DFT results

Formula & Space group & Case & expt. & Method & Remark & Result \\
\hline
rubidium silver tin telluride Rb$_2$Ag$_2$SnTe$_4$ & Ibam & - & - & r²SCAN+rVV10 & - & calculated minimum vertical gap between the valence and conduction bands 0.88 eV \\
fluorine interstitial defect at the interface of SiO$_2$ with silicon (110), graded model & - & 1.59×10¹⁴ per cm² & - & r²SCAN & another sort of site lies lower; a nearly equal site gives another shift; energies inside the insulator are largely the cost of charging the slab; an idealized interface; this method failed its lab check & relative energy of an interstitial in bulk silicon (main interface site as zero) 1.70 eV; relative energy of the impurity substituting for O at the interface, referenced to the main interface site -0.44 eV; energy of an interstitial at the interface relative to the main interface site 0.00 eV; interstitial energy in the SiO$_2$ interior with respect to the main interface site 2.89 eV; energy change on moving the impurity from the main interface site to the O site in the bulk of SiO$_2$ 1.23 eV \\
cubic titanium carbide & - & +1% uniaxial strain along [110] & unstrained TiC (Fm-3m): volume = 10.13 Å³/atom (diffraction) & MEAM (force field) & - & atomic volume 10.8 Å^3/atom \\
MnPt$_2$ intermetallic & Immm & on the lattice of VPt2 & - & GGA-PBEsol & - & min. optical phonon freq. at Γ (imag. as negative) 96.47 cm⁻¹ \\